Li$_{3}$Y$_{3}$Sb$_{4}$ (lithium yttrium antimonide) (space group I-43d, cubic); r2SCAN+rVV10; ρ 5.65 g/cm3; energy above the convex hull of competing phases 282 meV per atom; E$_{coh}$ per atom 3.77 eV/atom
CdCaC$_{2}$O$_{6}$ (space group R-3, rhombohedral), in the unit cell of CaMgC$_{2}$O$_{6}$; PBE+D3; theoretical direct gap E$_{g}$,dir 5.064 eV
ordered AlAs$_{0.5}$P$_{0.5}$ (space group P-4m2, tetragonal), uniaxial strain ∥ [110]: -0.5%; DFT-PBE; lowest optical phonon frequency at Γ (imaginary shown as negative) 120.4 cm-1; average high-frequency dielectric constant 8.792
RbB$_{3}$O$_{5}$ (rubidium triborate) (space group I-4, tetragonal); DFT-r2SCAN; theoretical minimum direct band gap 5.82 eV
Ba-Sn compound BaSn$_{3}$ (space group I4/mmm, tetragonal); DFT-r2SCAN; cell volume per atom 32 Å³ per atom [lab value: BaSn3 (P63/mmc): volume = 30.93 Å³/atom (120 K, diffraction)]
BaCu$_{4}$As$_{2}$ (barium copper arsenide) (space group R-3m, rhombohedral); r2SCAN+rVV10; width of the hyperbolic energy window 0.00 eV; CIE 1976 a,b chroma 5; CIE 1976 lightness (L*) 74; a* 1; b* component in CIE L*a*b* color space 4; lowest plasma energy ħω_p over all polarisations 2.76 eV
NiAs-type VP (space group P63/mmc); DFT-PBEsol; phonon-limited basal-plane resistivity at 300 K 38.06 μΩ-cm; 300 K lattice-scattering resistivity along c 21.98 μΩ-cm; mean free path of electrons at 300 K 5.257 nm
Ni-V-Ga compound Ni$_{2}$VGa (space group Fm-3m, cubic); DFT-r2SCAN; ρ 8.36 g/cm3; energy above the convex hull of competing phases 14 meV per atom; E$_{coh}$ per atom 4.51 eV/atom; electronic density of states at the Fermi level N(E$_{F}$) 0.71 per eV per atom
CaAl$_{2}$Si$_{2}$ (calcium aluminum silicide) (space group P-3m1, trigonal), in the unit cell of SrAl$_{2}$Si$_{2}$; DFT-PBEsol (remark: doubtful); bulk resistivity at room temperature 66 μΩ-cm
LaCoO3 (space group Pnma); DFT-r2SCAN; ρ 7.40 g/cm3 [lab value: LaCoO3 (R-3c): density = 7280 kg/m³ (298 K, from lattice constants)]
ordered BaZr$_{0.5}$Ti$_{0.5}$O$_{3}$ (space group Pmm2, orthorhombic), +3% biaxial (001) strain at constant perpendicular cell length; DFT (LDA); energy relative to the unstrained structure 28.58 meV per atom; average in-plane normal stress (+ tensile, − compressive) 10.91 GPa
CuAu-ordered In$_{0.5}$Ga$_{0.5}$P; DFT-PBEsol; enthalpy of formation -0.3 eV/atom